| Crystal | Symmetry | Method | Result | expt. |
|---|---|---|---|---|
| Li2Rh | P6/mmm | r2SCAN | formation energy relative to the convex hull 25 meV atom⁻¹; atomization energy per atom 3.00 eV/atom; DOS(E_F) 0.28 per eV per atom; bare linear specific-heat coefficient γ_b 2.01 mJ/(mol K²); volumetric mass density 4.88 g/cc | - |
| O16Ru7Ti | Immm | r2SCAN | 50 K vibrational entropy 14 J/(mol K); 100 K vibrational entropy 72 J/(mol K); 200 K vibrational entropy 233 J/(mol K); 298 K vibrational entropy 386 J/(mol K); 600 K vibrational entropy 739 J/(mol K); 1000 K vibrational entropy 1030 J/(mol K) | - |
| Au2Ca5Ge | I4/mcm | r2SCAN | formation energy relative to the convex hull 41 meV atom⁻¹; atomization energy per atom 3.34 eV/atom; DOS(E_F) 0.37 per eV per atom; bare linear specific-heat coefficient γ_b 6.96 mJ/(mol K²); volumetric mass density 4.99 g/cc; formation energy with SOC -0.707 eV/atom | - |
| C2Sc2Ta | C2/c | r2SCAN, harmonic | DFT (r2SCAN) vibrational entropy at T = 298 K 95.5 J/(mol K); highest Γ-point phonon frequency without LO-TO splitting (r2SCAN) 704 1/cm; r²SCAN minimum phonon frequency (negative if imaginary, otherwise set to 0) 0 1/cm; minimum optical phonon frequency at q = 0 (r2SCAN, imaginary given as negative) 142 1/cm; average phonon frequency ⟨ω⟩ calculated with r2SCAN 348 1/cm; ZPVE (r²SCAN) 64.7 meV atom⁻¹ | - |
| A15 SbV3 | - | PBEsol+DMFT | electronic specific heat coefficient 5.676 mJ/(mol K²) | - |
| Cu6Zn5 | Immm | r2SCAN | formation energy relative to the convex hull 85 meV atom⁻¹; atomization energy per atom 2.81 eV/atom; DOS(E_F) 0.24 per eV per atom; bare linear specific-heat coefficient γ_b 6.2 mJ/(mol K²); volumetric mass density 8.36 g/cc | - |
| Ir2PdZn9 | P4/mmm | r2SCAN | formation energy relative to the convex hull 35 meV atom⁻¹; atomization energy per atom 2.91 eV/atom; DOS(E_F) 0.34 per eV per atom; bare linear specific-heat coefficient γ_b 9.7 mJ/(mol K²); volumetric mass density 10.91 g/cc; formation energy with SOC -0.266 eV/atom | - |
| CoNiAs | P4/nmm | PBEsol+DMFT | electronic specific heat coefficient 2.544 mJ/(mol K²) | - |
| Ag3O4P | R3c | r2SCAN | heat capacity at 50 K and constant volume 63.2 J/(mol K); heat capacity at 100 K and constant volume 96.8 J/(mol K); heat capacity at 200 K and constant volume 132.8 J/(mol K); heat capacity at 298 K and constant volume 153.6 J/(mol K); heat capacity at 600 K and constant volume 182.4 J/(mol K); heat capacity at 1000 K and constant volume 192.8 J/(mol K) | Ag3O4P (P-43n): heat capacity = 37.5 cal/(mol K) (293 to 325 K) |
| RuSc6Te2 | P-62m | PBEsol+DMFT | electronic specific heat coefficient 22.140 mJ/(mol K²) | - |
| Nb2WZn | P4/mmm | r2SCAN | formation energy relative to the convex hull 85 meV atom⁻¹; atomization energy per atom 5.62 eV/atom; DOS(E_F) 0.33 per eV per atom; bare linear specific-heat coefficient γ_b 3.12 mJ/(mol K²); volumetric mass density 10.96 g/cc; formation energy with SOC -0.030 eV/atom | - |
| Mg4MnPd5 | P4/mmm | r2SCAN | formation energy relative to the convex hull 11 meV atom⁻¹; atomization energy per atom 3.73 eV/atom; DOS(E_F) 0.23 per eV per atom; bare linear specific-heat coefficient γ_b 5.5 mJ/(mol K²); volumetric mass density 7.32 g/cc | - |
| ordered W0.75Mo0.25N | Fdd2 | PBEsol+DMFT | electronic specific heat coefficient 2.470 mJ/(mol K²) | - |
| Ag6CuSe4 | I-42m | r2SCAN | formation energy relative to the convex hull 57 meV atom⁻¹; atomization energy per atom 2.93 eV/atom; DOS(E_F) 0.30 per eV per atom; bare linear specific-heat coefficient γ_b 7.9 mJ/(mol K²); volumetric mass density 7.80 g/cc | - |
| Co5Te6 | R-3 | PBEsol+DMFT | electronic specific heat coefficient 29.24 mJ/(mol K²) | - |
| Ga2Ir3Zn | P4/mmm | r2SCAN | formation energy relative to the convex hull 6 meV atom⁻¹; atomization energy per atom 5.18 eV/atom; DOS(E_F) 0.17 per eV per atom; bare linear specific-heat coefficient γ_b 2.40 mJ/(mol K²); volumetric mass density 15.8 g/cc; formation energy with SOC -0.398 eV/atom | - |
| BaCoSi2 | R-3m | r2SCAN | formation energy relative to the convex hull 88 meV atom⁻¹; atomization energy per atom 4.44 eV/atom; DOS(E_F) 0.41 per eV per atom; bare linear specific-heat coefficient γ_b 3.84 mJ/(mol K²); volumetric mass density 5.18 g/cc | - |
| Ga2Rh4Y3 | C2/m | r2SCAN | formation energy relative to the convex hull 55 meV atom⁻¹; atomization energy per atom 5.28 eV/atom; DOS(E_F) 0.48 per eV per atom; bare linear specific-heat coefficient γ_b 10.26 mJ/(mol K²); volumetric mass density 7.78 g/cc | - |
| LiO6RuSr2 | P21/c | r2SCAN | formation energy relative to the convex hull 11 meV atom⁻¹; atomization energy per atom 4.92 eV/atom; DOS(E_F) 0.38 per eV per atom; bare linear specific-heat coefficient γ_b 8.8 mJ/(mol K²); volumetric mass density 5.29 g/cc | - |
| AlMnV | I4mm | PBEsol+DMFT | electronic specific heat coefficient 11.103 mJ/(mol K²) | - |
| CrRu5 | Cm | r2SCAN | formation energy relative to the convex hull 34 meV atom⁻¹; atomization energy per atom 5.79 eV/atom; DOS(E_F) 0.79 per eV per atom; bare linear specific-heat coefficient γ_b 11.16 mJ/(mol K²); volumetric mass density 11.52 g/cc | - |
| CrGa20O48Y11 | C2 | a learned potential, harmonic, on a structure that the potential relaxed and DFT didn't | ω_upper/ω_lower of the lowest phonon gap (MLIP, 1 if none) 1.02; zero-point energy from a machine-learned potential 70.3 meV atom⁻¹; harmonic lattice entropy at 298 K from ML force field phonons 1408 J/(mol K) | - |
| MgNi4Ga3 | R-3m | PBEsol+DMFT | electronic specific heat coefficient 8.304 mJ/(mol K²) | - |
| C40 NbSi2 | P6222 | r2SCAN | superconducting gap Δ 0.034 meV; superconducting London penetration depth 66 nm; coherence length 2100 nm; electronic heat capacity coefficient renormalised by electron-phonon coupling 3.1 mJ/(K² mol of formula units); DOS at E_F summed over both spin channels 0.33 per eV per atom; plasma frequency 3.5 eV | Sommerfeld coefficient = 3.45 mJ/(mol K²) (low-temperature specific heat), plasma energy = 2.3 eV (Drude fit to optical constants) |
| Al9Ca3Cu2 | Immm | r2SCAN | formation energy relative to the convex hull 65 meV atom⁻¹; atomization energy per atom 3.59 eV/atom; DOS(E_F) 0.32 per eV per atom; bare linear specific-heat coefficient γ_b 10.4 mJ/(mol K²); volumetric mass density 3.04 g/cc | - |
| Ca6Mg3Ag | P21/m | r2SCAN | formation energy relative to the convex hull 53 meV atom⁻¹; atomization energy per atom 2.13 eV/atom; DOS(E_F) 0.88 per eV per atom; bare linear specific-heat coefficient γ_b 20.7 mJ/(mol K²); volumetric mass density 2.16 g/cc | - |
| AuPb2(s) | - | r2SCAN | ΔV/V on formation from the elements -1.48 %; formation energy (E_form) -23.61 kJ/mol; E_hull (compound itself excluded from the hull) -5.4 kJ/mol; tensile modulus 33.1 GPa; bulk modulus of elasticity 63 GPa; shear modulus (μ) 12 GPa | - |
| SnSbSe3 | R3m | r2SCAN+rVV10 | formation energy relative to the convex hull 49 meV atom⁻¹; atomization energy per atom 3.20 eV/atom; DOS(E_F) 0.57 per eV per atom; bare linear specific-heat coefficient γ_b 6.70 mJ/(mol K²); volumetric mass density 6.01 g/cc; formation energy with SOC -0.316 eV/atom | - |
| Zr5Fe4Rh | P4/mmm | PBEsol+DMFT | electronic specific heat coefficient 30.88 mJ/(mol K²) | - |
| IrNi5Rh2 | I4/mmm | r2SCAN | formation energy relative to the convex hull 44 meV atom⁻¹; atomization energy per atom 5.12 eV/atom; DOS(E_F) 1.21 per eV per atom; bare linear specific-heat coefficient γ_b 22.80 mJ/(mol K²); volumetric mass density 11.89 g/cc; formation energy with SOC 0.026 eV/atom | - |
| Ta3S2 | I4/mmm | r2SCAN+rVV10 | formation energy relative to the convex hull 140 meV atom⁻¹; atomization energy per atom 6.98 eV/atom; DOS(E_F) 0.36 per eV per atom; bare linear specific-heat coefficient γ_b 4.20 mJ/(mol K²); volumetric mass density 11.64 g/cc; formation energy with SOC -0.752 eV/atom | - |
| In3Pb | Pm-3m | PBEsol | min. optical phonon freq. at Γ (imag. as negative) 42.07 1/cm; coefficient of linear expansion at room temperature averaged over the three principal axes 25.40 ppm/K; Grüneisen constant γ at room temperature 2.169; molar heat capacity at constant pressure and 300 K 105.16 J/(mol K); absolute entropy at 298.15 K 234.56 J/(mol K) | - |